Q: What does r2SCAN give for HfW₂SiC₄ (space group P3m1, #156)?
A: The formation energy is 0.16 eV/atom.

Q: What does LDA give for Ag2Ga5Al (space group I4/mmm) (remark: doubtful: it includes the strain energy of another functional's geometry)?
A: The formation energy is 0.06 eV/atom.

Q: What does PBEsol give for Ta₃MoSi₂ (space group Fmm2, #42)?
A: The formation energy is -0.53 eV/atom.

Q: What does r²SCAN+U give for ZnMn₂(PO₄)₂·H₂O (space group P2₁/c, #14)?
A: The formation energy is -2.14 eV/atom.

Task: estimate the r2SCAN result for BaCrReO₆ (space group P312, #149).
Answer: formation energy -2.36 eV/atom

Task: estimate the r2SCAN result for LaY₂Au₂Zn₂Si₄ (space group Immm, #71).
Answer: formation energy -0.67 eV/atom

Q: What does r²SCANh give for Bi3HfGeTa11O36 (space group P1)?
A: The formation energy is -2.80 eV/atom.

Q: What does PET-OMat-S (machine-learned potential) give for Zr₃MoSe₆ (space group R3̄, #148)?
A: The formation energy is -1.13 eV/atom.

Task: estimate the r2SCAN result for Sr₂Al₂O₅ (space group Ima2, #46).
Answer: formation energy -3.21 eV/atom

Task: estimate the PBEsol result for Fe₆ScAlN (space group P4mm, #99) (1 + 1 superlattice).
Answer: formation energy -0.26 eV/atom

Task: estimate the PBEsol result for Ca2BO3F (space group R-3c).
Answer: formation energy -3.01 eV/atom

Q: What does r²SCAN+rVV10 give for YAgTeSe (space group P21)?
A: The formation energy is -1.25 eV/atom.

Q: What does HSE06 give for Ba₂TaGeO₆ (space group P4/mmm, #123)?
A: The formation energy is -2.59 eV/atom.

Task: estimate the r²SCAN+rVV10 result for PuBr₃ (plutonium tribromide) (space group C2/m, #12).
Answer: formation energy -1.94 eV/atom
When PuBr3 (Cmcm) is measured, the formation enthalpy is -187.2 kcal/mol (298 K).

Q: What does r2SCAN give for NaTlO₂ (space group R3̄m, #166)?
A: The formation energy is -1.21 eV/atom.

Q: What does r2SCAN give for TlIn₃F₁₀ (space group Pmma, #51)?
A: The formation energy is -2.71 eV/atom.

Task: estimate the r2SCAN result for Pr4Ni2InB6 (space group R-3m).
Answer: formation energy -0.49 eV/atom

Task: estimate the r²SCAN+U result for NiHf₂O₅ (space group P2₁/c, #14).
Answer: formation energy -3.18 eV/atom

Task: estimate the r2SCAN result for Ta₃N₄ (space group I4/mmm, #139).
Answer: formation energy -1.23 eV/atom

Task: estimate the r2SCAN result for TiWC₂ (space group P6₃/mmc, #194).
Answer: formation energy -0.60 eV/atom

Q: What does r2SCAN give for Zr₁₂Zn₃Al (space group P4/mmm, #123)?
A: The formation energy is -0.17 eV/atom.

Task: estimate the r²SCAN+rVV10 result for Na₈Sb₂S (space group C2/m, #12).
Answer: formation energy -0.71 eV/atom

Q: What does r²SCAN+rVV10 give for CsSrGaSe₃ (space group Cmcm, #63)?
A: The formation energy is -1.51 eV/atom.

Task: estimate the r2SCAN result for PdSc₈In₇F₄₈ (space group P1̄, #2).
Answer: formation energy -3.44 eV/atom

Task: estimate the LDA result for Cd3PbS4 (space group Pm-3m).
Answer: formation energy -0.57 eV/atom

Task: estimate the r²SCAN+D3(BJ) result for Ba3SiCl2 (space group Immm) (remark: doubtful: it includes the strain energy of another functional's geometry).
Answer: formation energy -1.72 eV/atom

Task: estimate the HSE06 result for Na₃Ba₂NbP₄ (space group Cmc2₁, #36).
Answer: formation energy -0.79 eV/atom

Task: estimate the r2SCAN result for RaHgF₄ (space group C2/c, #15).
Answer: formation energy -2.82 eV/atom

Task: estimate the vdW-DF-cx result for NaSb (space group P21/c).
Answer: formation energy -0.33 eV/atom
Experimentally, it has a formation enthalpy of -66.2 kJ/mol (at 298 K).

Task: estimate the r²SCAN0 result for Mg₂Pb (magnesium plumbide) (space group Fm3̄m, #225).
Answer: formation energy -0.27 eV/atom
In the lab, Mg2Pb (Fm-3m) shows a formation enthalpy of -12.6 kcal/mol.

Q: What does r2SCAN give for Sm₃Rh₄Ge₁₃ (space group Pm3̄n, #223)?
A: The formation energy is -0.53 eV/atom.

Task: estimate the SevenNet-0 (machine-learned potential) result for NiPtSn₂ (space group P3̄m1, #164).
Answer: formation energy -0.44 eV/atom